DFT results

crystal, symmetry, system, theory, remark, energy of formation [eV per atom], measured
Zr₅Cu₄Zn, P4/mmm, -, r²SCAN, -, -0.15, -
BiAlPAs, Cm, -, r²SCAN, -, -0.16, -
BaSiCl5F, I4mm, -, rSCAN, doubtful: it includes the strain energy of another functional's geometry, -2.03, -
SrRhPdBi2, P21/m, -, r2SCAN+rVV10, -, -0.55, -
Mg₀.₇₆₂Y₀.₂₃₈NiSb, F-43m, configurationally random alloy, r²SCAN, -, -0.54, -
Y₂ScNi₂Bi₅, Pm, -, r2SCAN+rVV10, -, -0.65, -
Ti₃Mo₂N₅, R-3m, -, r²SCAN, -, -1.24, -
β-AgAlO₂, -, -, r²SCAN, -, -2.10, -
In₂H₂SeS, P-1, "SL with (m, n) = (2, 2)", LDA, doubtful: it includes the strain energy of another functional's geometry, -0.35, -
Ca₃Ni₂O₆, R-3c, -, r²SCAN, -, -2.31, -
B2 HfNi, Pm-3m, -, r²SCAN, -, -0.40, "HfNi (Cmcm): formation enthalpy = -96.6 kJ/mol (298 K, direct synthesis calorimetry)"
Hf₃CoGe₃, C2/m, -, r²SCAN, -, -0.66, -